Calculated properties

Formula & Space group & measured & Theory & Volume [Å³ per atom] \\
\hline
Bi2O2Se & I4/mmm & volume = 18.49 Å³/atom (diffraction) & DFT (r2SCAN) & 18.6 \\